First-principles data

YPd2Sn2 in P4/nmm by r2SCAN => unscreened plasma energy of free electrons 5.27 eV, least unscreened plasma energy over polarisations 5.08 eV, lowest plasmon 13.06 eV, plasmonic quality −ε1/ε2 at 633 nm 0.57, sunlight absorbed by an opaque piece 40 %, daylight through a 10 nm film 38 %
Pd8AgSb2 in Immm by r2SCAN => field gradient Vzz (Ag) 0.88 ×10²¹ V/m², field gradient's asymmetry (Ag) 0.39, field gradient Vzz (Sb) 2.17 ×10²¹ V/m², field gradient's asymmetry (Sb) 0.79, quadrupole coupling size (Sb) 28.5 MHz, highest NQR line (Sb) 7.80 MHz
BaRh$_{2}$Ge$_{4}$S$_{6}$ in Pbca by r2SCAN => electrons per atom (filled shells, Ba 5p) 6.0, band centre from the valence band top (filled shells, Ba 5p) -12.40 eV, electrons per atom (filled shells, Rh 4d) 8.2, band centre from the valence band top (filled shells, Rh 4d) -2.17 eV, electrons per atom (filled shells, Ge 4s) 1.4, band centre from the valence band top (filled shells, Ge 4s) -8.11 eV
ZrTaN in P4/nmm by r2SCAN => mean Bader charge (Zr) 1.83 e, mean Bader charge (Ta) 0.10 e, mean Bader charge (N) -1.93 e
C54 titanium disilicide in Fddd, -3.6% biaxial strain in (001), no Poisson relaxation by HSE06 => lowest optical phonon at the zone centre (negative if imaginary) 209.3 cm⁻¹
Sc2ZrTiN4 in P2/m by r2SCAN => wavelength (dip in reflectance) 540 nm, reflectance (dip in reflectance) 11 %
RbAg$_{2}$PSe$_{2}$S$_{2}$ in C2 by r²SCAN+rVV10 => mean electron mass 0.27 m_e
face-centered cubic thallium, NSP calculation by r²SCAN+rVV10 => volume 28.8 Å³/atom; vs measured: Tl (P63/mmc): volume 28.04 Å³/atom (5 K, diffraction)
Na3MnSc2S6 in C2/m by r2SCAN => energy of formation -1.70 eV/atom
AsSe$_{2}$ in C2/m by r²SCAN+SOC (remark: The undoped crystal's own electrons and holes change the coefficient by 10 μV/K or more up to 10¹⁹ per cm³ at 900 K, and the second set's often at heavier doping and lower temperature too. Those values hang on the gap, and on giving electrons and holes the same relaxation time. r2SCAN usually makes a gap too narrow. HSE06 gives these bands a gap of 1.08 eV) => undoped Seebeck coefficient (best conducting, 600 K) -18 μV/K, undoped Seebeck coefficient (best conducting, 900 K) 19 μV/K, undoped Seebeck coefficient (second, 600 K) -187 μV/K, undoped Seebeck coefficient (second, 900 K) -68 μV/K, undoped Seebeck coefficient (third, 600 K) -411 μV/K, undoped Seebeck coefficient (third, 900 K) -320 μV/K
Ca$_{2}$Pt$_{5}$Ga$_{4}$ in Fmmm by r2SCAN => unscreened plasma energy of free electrons 3.93 eV, least unscreened plasma energy over polarisations 2.54 eV, lowest plasmon 12.69 eV, plasmonic quality −ε1/ε2 at 633 nm 0.57, sunlight absorbed by an opaque piece 40 %
Ba$_{3}$Fe$_{2}$TiO$_{8}$ in Ama2 by r²SCAN+U => mean electron mass 1.70 m_e
MgZnSi$_{2}$O$_{6}$ in I222 by optB86b-vdW+U (remark: doubtful: it includes the strain energy of another functional's geometry) => energy of mixing from ZnSiO3 and MgSiO3 in the Ibam structure -1.958 meV/atom
Mg$_{5}$RhAu$_{6}$ in Immm by r2SCAN => field gradient Vzz (Rh) -1.26 ×10²¹ V/m², field gradient's asymmetry (Rh) 0.66
Tb$_{3}$AcS$_{6}$ in P2$_{1}$/m by r²SCAN+rVV10 => distance to the next valence band 0.32 eV
karrooite (MgTi2O5) in Cmcm by r²SCAN with HSE06 band edges (remark: only lower bounds) => p type limit above valence band 2.40 eV, n type limit below conduction band 0.01 eV
insizwaite (platinum dibismuthide), isolated Cu solute atom by r²SCAN+rVV10 (remark: it replaces Pt) => heat of solution at saturation 0.61 eV, change of volume -1.2 Å³ per solute atom
InAl$_{6}$P$_{6}$As in R3m, using the GaAl$_{6}$P$_{6}$As cell parameters by PBEsol => lowest optical phonon at the zone centre (negative if imaginary) 39.62 cm⁻¹
MoSTe/MoSe$_{2}$ bilayer by r²SCAN+rVV10 with HSE06 band edges (remark: this method failed a lab check: barrier for holes) => hole barrier from the lower sheet into the upper -0.788 eV
MnMoN$_{2}$ in Pbcm by r2SCAN => quadrupole coupling size (Mo) 1.73 MHz, highest NQR line (Mo) 0.515 MHz, field gradient Vzz (N) -0.84 ×10²¹ V/m², field gradient's asymmetry (N) 0.06, quadrupole coupling size (N) 0.414 MHz, highest NQR line (N) 0.316 MHz
Ba$_{3}$Zn$_{4}$Ge$_{2}$ in C2/m by r2SCAN => calculated band gap 0.00 eV
Ba$_{2}$Ti$_{2}$Fe$_{2}$As$_{4}$O in I4/mmm by r2SCAN => electrons per atom (filled shells, As 4s) 1.7, band centre from the Fermi level (filled shells, As 4s) -11.10 eV, electrons per atom (filled shells, As 4p) 4.3, band centre from the Fermi level (filled shells, As 4p) -3.02 eV, electrons per atom (filled shells, O 2p) 4.9, band centre from the Fermi level (filled shells, O 2p) -6.49 eV
Ti$_{0.938}$Ir$_{0.062}$O$_{2}$ in Pbca, statistically disordered mixed crystal by r2SCAN => energy of formation -3.15 eV/atom
Si–Y–Mg–O glass (22.1 at.% Si, 8.5 at.% Y, 6.3 at.% Mg and 63.2 at.% O) by r2SCAN (remark: a learned potential made the glass) => formation energy -3.128 eV/atom